Within r2SCAN+rVV10, NaSnN in P6_3mc, hexagonal is found to have a computed bandgap energy of 1.5 eV.
Within HSE06 hybrid DFT, a chemically disordered alloy of ZnxGe1−xTe (x = 0.943) in F-43m, cubic is found to have a computed bandgap energy of 1.8 eV.
Ca7Sn3N2 in Cmmm, orthorhombic was studied in HSE06 hybrid DFT, where its computed bandgap energy equals 0.0 eV.
Within HSE06 hybrid DFT, C13H16O in Cc, monoclinic is found to have a computed bandgap energy of 5.0 eV.
ZrIrZnIn in F-43m, cubic (ε_[110] = -1%, uniaxial) was studied in DFT (PBEsol), where its computed bandgap energy equals 0.0 eV.
Within rev-vdW-DF2, BiSeCl in P21/m is found to have a computed bandgap energy of 0.9 eV.
Sr2SSe in P4/mmm, tetragonal was studied in DD-r2SCANH, where its computed bandgap energy equals 3.9 eV.
AuAlS2 in R-3m, rhombohedral was studied in r2SCAN meta-GGA, where its computed bandgap energy equals 2.0 eV.
Within r2SCAN meta-GGA, CuAuSe2S2 in P2_1/m, monoclinic is found to have a computed bandgap energy of 0.4 eV.
Lu(CH3ON)2(HCO2)3 in C2, monoclinic was studied in HSE06 hybrid DFT, where its computed bandgap energy equals 6.4 eV.
Within r2SCAN meta-GGA, Sr2NiIrAl4 in Amm2 is found to have a computed bandgap energy of 0.0 eV.
Within HSE06 hybrid DFT, ZnMnSe2 in P3m1, trigonal is found to have a computed bandgap energy of 2.6 eV.
Ga2SeS2 in Imm2, orthorhombic was studied in r2SCAN meta-GGA, where its computed bandgap energy equals 1.1 eV.
As measured, MgSe (zincblende, F-43m) has a band gap of 4.0 eV. MgSe in P6_3/m, hexagonal was studied in HSE06 hybrid DFT, where its computed bandgap energy equals 3.9 eV.
Within r2SCAN meta-GGA, YNi6Pt6 in Immm, orthorhombic is found to have a computed bandgap energy of 0.0 eV.
Within r2SCAN meta-GGA, Nb4F7 in Cmmm, orthorhombic (NM calculation) is found to have a computed bandgap energy of 0.0 eV.
Within r2SCAN meta-GGA, M'-type GdTaO4 is found to have a computed bandgap energy of 4.5 eV.
Within r2SCAN meta-GGA, a (11-20) slab of LiLa2TaO6 in R-3, rhombohedral (thickness t = 5.7 Å) is found to have a computed bandgap energy of 4.1 eV.
Ti3Fe2Ni in P4/mmm, tetragonal was studied in r2SCAN meta-GGA, where its computed bandgap energy equals 0.0 eV.
Cs2SO4 in Pnma, orthorhombic was studied in revPBE+D3, where its computed bandgap energy equals 5.3 eV.
CoMnV4O12 in P1, triclinic was studied in HSE06 hybrid DFT, where its computed bandgap energy equals 2.8 eV.
Within HSE06 hybrid DFT, Gd6BiO12 in R-3, rhombohedral is found to have a computed bandgap energy of 0.0 eV.
Within HSE06 hybrid DFT, SrScSi4N7 in P6_3mc, hexagonal is found to have a computed bandgap energy of 4.3 eV.
Ag4CuCl7 in Cm, monoclinic was studied in HSE06 hybrid DFT, where its computed bandgap energy equals 0.0 eV.
Within HSE06 hybrid DFT, MnRu2Bi in Fm-3m is found to have a computed bandgap energy of 0.0 eV.
C20H16Br4FeS8Se8 in P-1, triclinic (-2.4% (010) biaxial strain, out-of-plane dimension fixed) was studied in HSE06+D3(BJ), where its computed bandgap energy equals 0.0 eV.
Experimentally, In0.25Ga0.75N (alloy, wurtzite, P63mc) has a band gap of 2.71 eV (film, spectroscopic ellipsometry). Within DFT (PBEsol), InGa3N4 in Amm2 (+2% biaxial strain in the (001) plane, other dimensions held) is found to have a computed bandgap energy of 0.6 eV.
As measured, unstrained MgF2 (P42/mnm) has a band gap of 12.0 eV. Within DD-r2SCANH, rutile MgF2 in P42/mnm (+3% biaxial strain in the (110) plane) is found to have a computed bandgap energy of 13.3 eV.
AgZnSb in C2/m, monoclinic was studied in r2SCAN meta-GGA, where its computed bandgap energy equals 0.0 eV.
Within r2SCAN meta-GGA, Ti4Zn5Al2 in P2/m, monoclinic is found to have a computed bandgap energy of 0.0 eV.
ZrGeF6 in Cmme, orthorhombic was studied in r2SCAN+rVV10, where its computed bandgap energy equals 4.8 eV.
Within HSE06 hybrid DFT, In3BN2P2 in P3m1, trigonal ((0001) in-plane biaxial strain of -1.2%) is found to have a computed bandgap energy of 0.0 eV.